Compound	Symmetry	Method	Result	observed
(NH4)3Al2(PO4)3	C2/c	DFT-r2SCAN	EFG Vzz (Al) -0.65 ×10²¹ V/m²; EFG asymmetry parameter η at the Al site 0.61; absolute value of the nuclear quadrupole coupling constant of aluminum 2.31 MHz; highest pure quadrupole resonance frequency of aluminum 0.651 MHz	-
Mn4AuGeN2	No. 187	DFT-r2SCAN	EFG Vzz (Ge) -15.7 ×10²¹ V/m²; EFG asymmetry parameter η at the Ge site 0.42; absolute value of the nuclear quadrupole coupling constant of germanium 74.4 MHz; highest pure quadrupole resonance frequency of germanium 12.2 MHz; EFG Vzz (N) 0.41 ×10²¹ V/m²	-
SrCuP2	No. 63	DFT-r2SCAN	EFG Vzz (Sr) 1.40 ×10²¹ V/m²; EFG asymmetry parameter η at the Sr site 0.19; absolute value of the nuclear quadrupole coupling constant of strontium 10.3 MHz; highest pure quadrupole resonance frequency of strontium 1.72 MHz; EFG Vzz (Cu) -1.20 ×10²¹ V/m²; EFG asymmetry parameter η at the Cu site 0.35	-
LaRuF6	Fm-3m	DFT-r2SCAN	EFG Vzz (La) -5.65 ×10²¹ V/m²; EFG asymmetry parameter η at the La site 0.00; absolute value of the nuclear quadrupole coupling constant of lanthanum 28.2 MHz; highest pure quadrupole resonance frequency of lanthanum 6.03 MHz; EFG Vzz (Ru) -24.7 ×10²¹ V/m²; EFG asymmetry parameter η at the Ru site 0.00	-
Cs2CuMnSe4	No. 70	r2SCAN+rVV10	EFG Vzz (Se) -15.7 ×10²¹ V/m²; EFG asymmetry parameter η at the Se site 0.80	-
Ca3Ag2	No. 127	DFT-r2SCAN	EFG Vzz (Ag) -3.87 ×10²¹ V/m²; EFG asymmetry parameter η at the Ag site 0.25	-
stishovite (silicon(IV) oxide)	-	DFT-r2SCAN	EFG Vzz (Si) 1.88 ×10²¹ V/m²; EFG asymmetry parameter η at the Si site 0.54; EFG Vzz (O) -11.2 ×10²¹ V/m²; EFG asymmetry parameter η at the O site 0.16; absolute value of the nuclear quadrupole coupling constant of oxygen 6.94 MHz; highest pure quadrupole resonance frequency of oxygen 2.07 MHz	SiO2 (P41212): field gradient asymmetry = 0.125 (for O), quadrupole coupling = 5.3 MHz (for O, for ¹⁷O)
MnAu2Cl8	No. 15	r2SCAN+U+rVV10	EFG Vzz (Mn) 0.32 ×10²¹ V/m²; EFG asymmetry parameter η at the Mn site 0.65; absolute value of the nuclear quadrupole coupling constant of manganese 2.58 MHz; highest pure quadrupole resonance frequency of manganese 0.723 MHz	-
Cs2NpF8	No. 139	r2SCAN+U	EFG Vzz (Cs) 3.58 ×10²¹ V/m²; EFG asymmetry parameter η at the Cs site 0.00; absolute value of the nuclear quadrupole coupling constant of cesium 0.297 MHz; highest pure quadrupole resonance frequency of cesium 0.064 MHz; EFG Vzz (F) 9.87 ×10²¹ V/m²; EFG asymmetry parameter η at the F site 0.08	-
CaGa2As2	No. 166	DFT-r2SCAN	EFG Vzz (Ca) 0.40 ×10²¹ V/m²; EFG asymmetry parameter η at the Ca site 0.00; absolute value of the nuclear quadrupole coupling constant of calcium 0.394 MHz; highest pure quadrupole resonance frequency of calcium 0.084 MHz; EFG Vzz (Ga) -6.58 ×10²¹ V/m²; EFG asymmetry parameter η at the Ga site 0.00	-
Sr2FeZrO6	No. 123	r2SCAN+U	EFG Vzz (Sr) 0.05 ×10²¹ V/m²; EFG asymmetry parameter η at the Sr site 0.00; absolute value of the nuclear quadrupole coupling constant of strontium 0.383 MHz; highest pure quadrupole resonance frequency of strontium 0.064 MHz; EFG Vzz (Fe) -7.80 ×10²¹ V/m²; EFG asymmetry parameter η at the Fe site 0.00	-
MgZn2Ga6	No. 15	DFT-r2SCAN	EFG Vzz (Mg) 0.76 ×10²¹ V/m²; EFG asymmetry parameter η at the Mg site 0.67; absolute value of the nuclear quadrupole coupling constant of magnesium 3.68 MHz; highest pure quadrupole resonance frequency of magnesium 1.03 MHz; EFG Vzz (Zn) -4.69 ×10²¹ V/m²; EFG asymmetry parameter η at the Zn site 0.62	-
ScSe	P63/mmc	DFT-r2SCAN	EFG Vzz (Sc) -2.96 ×10²¹ V/m²; EFG asymmetry parameter η at the Sc site 0.00; absolute value of the nuclear quadrupole coupling constant of scandium 15.7 MHz; highest pure quadrupole resonance frequency of scandium 3.37 MHz; EFG Vzz (Se) 3.21 ×10²¹ V/m²; EFG asymmetry parameter η at the Se site 0.00	-
C9H11ClFNPd	No. 2	r2SCAN+rVV10	EFG Vzz (N) -5.04 ×10²¹ V/m²; EFG asymmetry parameter η at the N site 0.09; absolute value of the nuclear quadrupole coupling constant of nitrogen 2.49 MHz; highest pure quadrupole resonance frequency of nitrogen 1.92 MHz; EFG Vzz (Cl) -10.2 ×10²¹ V/m²; EFG asymmetry parameter η at the Cl site 0.96	-
BTe3O3F15	No. 176	r2SCAN+rVV10	EFG Vzz (O) 13.1 ×10²¹ V/m²; EFG asymmetry parameter η at the O site 0.19; absolute value of the nuclear quadrupole coupling constant of oxygen 8.11 MHz; highest pure quadrupole resonance frequency of oxygen 2.42 MHz	-
Fe3(PO4)2(OH)3	Pbcn	r2SCAN+U	EFG Vzz (P) 1.66 ×10²¹ V/m²; EFG asymmetry parameter η at the P site 0.85	-
BaRu2In9	No. 191	DFT-r2SCAN	EFG Vzz (Ba) -0.13 ×10²¹ V/m²; EFG asymmetry parameter η at the Ba site 0.00; absolute value of the nuclear quadrupole coupling constant of barium 0.768 MHz; highest pure quadrupole resonance frequency of barium 0.384 MHz; EFG Vzz (Ru) 3.93 ×10²¹ V/m²; EFG asymmetry parameter η at the Ru site 0.00	-
VWCoIr	No. 47	DFT-r2SCAN	EFG Vzz (V) 2.60 ×10²¹ V/m²; EFG asymmetry parameter η at the V site 0.96; absolute value of the nuclear quadrupole coupling constant of vanadium 3.26 MHz; highest pure quadrupole resonance frequency of vanadium 0.630 MHz; EFG Vzz (W) -6.15 ×10²¹ V/m²	-
C2H10AlB5N2O10	No. 7	r2SCAN+rVV10	EFG Vzz (Al) 1.69 ×10²¹ V/m²; EFG asymmetry parameter η at the Al site 0.17; absolute value of the nuclear quadrupole coupling constant of aluminum 5.98 MHz; highest pure quadrupole resonance frequency of aluminum 1.78 MHz	-
strontium metaborate	No. 9	DFT-r2SCAN	EFG Vzz (Sr) -7.47 ×10²¹ V/m²; EFG asymmetry parameter η at the Sr site 0.50; absolute value of the nuclear quadrupole coupling constant of strontium 55.1 MHz; highest pure quadrupole resonance frequency of strontium 9.00 MHz	-
Hg2TeI	No. 46	r2SCAN+rVV10	EFG Vzz (I) 14.0 ×10²¹ V/m²; EFG asymmetry parameter η at the I site 0.99; absolute value of the nuclear quadrupole coupling constant of iodine 233 MHz; highest pure quadrupole resonance frequency of iodine 61.8 MHz	-
TiPd6Te	No. 123	DFT-r2SCAN	EFG Vzz (Ti) 0.29 ×10²¹ V/m²; EFG asymmetry parameter η at the Ti site 0.00; absolute value of the nuclear quadrupole coupling constant of titanium 1.71 MHz; highest pure quadrupole resonance frequency of titanium 0.366 MHz; EFG Vzz (Te) 6.03 ×10²¹ V/m²; EFG asymmetry parameter η at the Te site 0.00	-
Na4BaBr6	No. 63	r2SCAN+rVV10	EFG Vzz (Ba) 4.57 ×10²¹ V/m²; EFG asymmetry parameter η at the Ba site 0.74; absolute value of the nuclear quadrupole coupling constant of barium 26.1 MHz; highest pure quadrupole resonance frequency of barium 14.2 MHz	-
Sc2ZrSe	No. 63	DFT-r2SCAN	EFG Vzz (Sc) 1.07 ×10²¹ V/m²; EFG asymmetry parameter η at the Sc site 0.43; absolute value of the nuclear quadrupole coupling constant of scandium 5.68 MHz; highest pure quadrupole resonance frequency of scandium 1.19 MHz; EFG Vzz (Zr) 9.67 ×10²¹ V/m²; EFG asymmetry parameter η at the Zr site 0.59	-